With HSE06, we obtain for cubic Ni-Mn-In compound Ni2MnIn (Fm-3m) a spin moment at the Ni site of 0.95 μ_B and a spin moment at the Mn site of 4.20 μ_B. In experiments on it, the ordered moment is 0.2 μB (for Ni, 50 K, neutron powder diffraction) and the ordered moment is 3.7 μB (for Mn, 15 K, XMCD). Calculations on titanium tantalum tellurium oxide glass (Ti/(Ti+Ta+Te) = 0.23, Ta/(Ti+Ta+Te) = 0.22) with r²SCAN+rVV10 (remark: a learned potential made the glass) yield a harmonic phonon specific heat at 500 K of 0.448 J/g·K and a harmonic phonon specific heat at 600 K of 0.463 J/g·K. Calculations on the (02-21) surface of Ta2MnAl3 (R-3m) with r²SCAN yield a surface energy of 2.2 J/m2. With r²SCAN+rVV10, we obtain for trigonal lanthanum platinum antimonide LaPtSb (P3m1) an unscreened Drude plasma frequency ħω_p of 2.66 eV, a smallest principal value of unscreened ħω_p of 2.35 eV, a lowest plasmon frequency of 12.74 eV, a solar-weighted absorptance of an optically thick sample of 55 %, a visible transmittance T_vis at a film thickness of 10 nm of 32 % and a hyperbolic bandwidth of 0.00 eV. With r²SCAN+rVV10, we obtain for monoclinic ordered Sr0.2Ca0.8Se (C2/m) a vibrational free energy at 50 K of 27 meV per atom, a vibrational free energy at 100 K of 23 meV per atom, a vibrational free energy at 200 K of 3 meV per atom, a vibrational free energy at 298 K of -29 meV per atom, a vibrational free energy at 600 K of -170 meV per atom and a vibrational free energy at 1000 K of -416 meV per atom. Calculations on cubic calcium lanthanum oxide CaLa2O4 (Fd-3m) with SevenNet-0 (machine-learned potential) yield an incompressibility of 92 GPa. Calculations on cubic Ir-Rh-Cd-In compound IrRhCdIn (F-43m) with PBEsol yield a V/N of 16 A^3/atom. Calculations on F on O's site next to interstitial H in cubic Y2O3 (Ia-3) with PBE0 yield a binding energy ((F_O-H_i)^{2+} formed from F_O^{1+} + H_i^{1+}, energy cost of separating the pair) of -0.25 eV, a binding energy ((F_O-H_i)^{0} formed from F_O^{1+} + H_i^{1-}, energy cost of separating the pair) of 0.42 eV, a binding energy ((F_O-H_i)^{1-} formed from F_O^{0} + H_i^{1-}, energy cost of separating the pair) of 0.15 eV and a binding energy ((F_O-H_i)^{2-} formed from F_O^{1-} + H_i^{1-}, energy cost of separating the pair) of -0.28 eV. Calculations on LiTlPuCl5 (C2/c) with r²SCAN+rVV10 yield a modulus of the Pu atomic spin moment with SO coupling of 4.55 μ_B and a net spin magnetic moment including spin–orbit interaction of 4.86 μB per formula unit. With r²SCAN, we obtain for CdFe2Te4 (Pc) a largest local moment of 3.43 μ_B, a magnetisation μ_0M of 0.00 T and an energy advantage of parallel spin alignment over the best alternative arrangement of -398 meV per magnetic atom. With r²SCAN+U+rVV10, we obtain for cubic francium silver molybdenum chloride Fr2AgMoCl6 (Fm-3m) a formation energy per atom of -1.6 eV/atom. Calculations on triclinic C12H14Cl2P2O8 (P-1) with mBJ (remark: doubtful) yield a directionally averaged hole effective mass (harmonic mean) of 4.275 mₑ. With r²SCAN + spin-orbit coupling, we obtain for monoclinic C13H12F2N2O4 (Pc) a spin splitting ΔE_VB of 0.00 meV and a SOC-induced conduction-band spin splitting of 0.00 meV. With HSE06+D3, we obtain for Sc2H2IBr3 (P3m1) (remark: without LO-TO splitting) a highest-frequency Γ mode without LO–TO splitting of 1012 cm^-1. With r²SCAN, we obtain for the (10-11) facet of hcp silver (4.4 Å slab) a workfunction of 4.5 eV. Measurements on Ag (Fm-3m) find a work function of 4.3 eV (bulk). With r²SCAN+D3(BJ), we obtain for triclinic C10H8Cl2AgI2N2 (P-1) ((001) biaxial strain, ε = -1.2%) an electronic density of states near the Fermi level (within about 0.4 eV) of 0.110 states/eV per atom, an E(ε) − E(0) of 0.292 meV per atom and a mean biaxial stress (tension positive) of -0.284 GPa. With r²SCAN, we obtain for ScCuSi (P-62m) a density of 4.90 g/cm^3, a signed distance to the hull of all other phases (positive above) of -46 meV per atom, a cohesive energy E_c of 4.89 eV/atom and a DOS at the Fermi level of 0.16 per eV per atom. In experiments on it, the density is 4.85 g/cm³ (Fe2P type, X-ray density, X-ray powder diffraction). With r²SCAN, we obtain for monoclinic AuNb(PO4)2 (C2/m) a number of electrons in occupied 2p states per O atom of 5.0 and a band center ε_2p − E_VBM of occupied O states of -4.50 eV. With HSE06, we obtain for electrons trapped by the film itself in LaAlO3 glass (remark: this method failed its lab check; a learned potential made the glass) a standard deviation of the thermodynamic transition level ε(0/-1) with respect to the VBM, over sites of 0.15 eV and a standard deviation of the thermodynamic transition level ε(0/-2) with respect to the VBM, over sites of 0.13 eV. Calculations on tetragonal ordered Ga0.5Al0.5P (I-42d) with r²SCAN yield a mean Ga on-site force constant of 168 N/m, a mean Al on-site force constant of 184 N/m and a mean P on-site force constant of 202 N/m. With r²SCAN, we obtain for a statistically disordered mixed crystal of Y0.875Gd0.125VO4 (I4_1/amd) a mixing energy per atom (ΔE_mix) of 0.3 meV per atom, a regular-solution interaction parameter of 0.016 eV per shared site, a density of 4.40 g/cm^3 and a (V − V_Vegard)/V_Vegard of 0.0 %. Calculations on monoclinic thallium actinium scandium telluride Tl3AcSc2Te6 (C2/m) with r²SCAN+rVV10 yield a nearest-neighbour bond length d(Sc–Te) of 2.95 Å, a nearest-neighbour bond length d(Ac–Te) of 3.25 Å and a nearest-neighbour bond length d(Tl–Te) of 3.30 Å. With r²SCAN, we obtain for AgCu3O4 (P42/m) a hull distance of 35 meV per atom, a cohesive energy E_c of 3.84 eV/atom and a density of 6.71 g/cm^3. With r²SCAN+U+rVV10, we obtain for monoclinic potassium molybdenum chloride KMoCl6 (Cm) a hull distance of 30 meV per atom and a density of 2.57 g/cm^3. Calculations on a N-on-C substitution (N_C) (site 2 of 8) in monoclinic hafnium tantalum niobium carbide Hf3Ta4NbC8 (Cm) (1 of 24 replaced) with r²SCAN+D3(BJ)-ATM yield an electronic density of states near the Fermi level (within about 0.4 eV) of 0.268 states/eV per atom. Calculations on orthorhombic La5Ge2C2 (Pbam) with r²SCAN yield an average QTAIM atomic volume of La of 25.5 Å3, an average QTAIM atomic volume of Ge of 35.6 Å3 and an average QTAIM atomic volume of C of 16.2 Å3. With HSE06, we obtain for a vanadium-on-Si substitution in Si2N2O glass (site average) (remark: this method failed its lab check in oxides; a learned potential made the glass) a U_eff = E(q+1) + E(q−1) − 2E(q) at q = 0 of 1.59 eV and a U_eff = E(q+1) + E(q−1) − 2E(q) at q = -1 of 2.17 eV. With r²SCAN+U+rVV10, we obtain for Cs3KV2Br9 (C2/m) a formation energy per atom of -1.6 eV/atom. Calculations on monoclinic Mn2SiF8 (C2/m) with r²SCAN+U yield a C44 of 20.2 GPa, a C55 of 35.1 GPa, a C66 of 12.6 GPa, a C15 of -20.0 GPa, a C25 of 14.0 GPa and a C35 of -24.3 GPa. With PET-OMAD-S (machine-learned potential), we obtain for tetragonal Y-Fe-Ga compound YFeGa (P4/nmm) ((110) biaxial strain, ε = -2%) a V/N of 18 A^3/atom. With HSE06, we obtain for LuYO3 (Pnma) a computed band gap of 6.1 eV. Calculations on orthorhombic Ti-Nb-Au-Ga compound TiNbAuGa (Pmmm) with r²SCAN yield a plasma frequency of 3.47 eV, an RMS Fermi velocity of 3.78 ×10⁵ m/s, a ρλ of 16.8 ×10⁻¹⁶ Ω m², a ħω_p,min of 3.22 eV, a largest intraband plasma frequency of 3.90 eV and a product of resistivity and electron mean free path along the most favourable axis of 13.9 ×10⁻¹⁶ Ω m².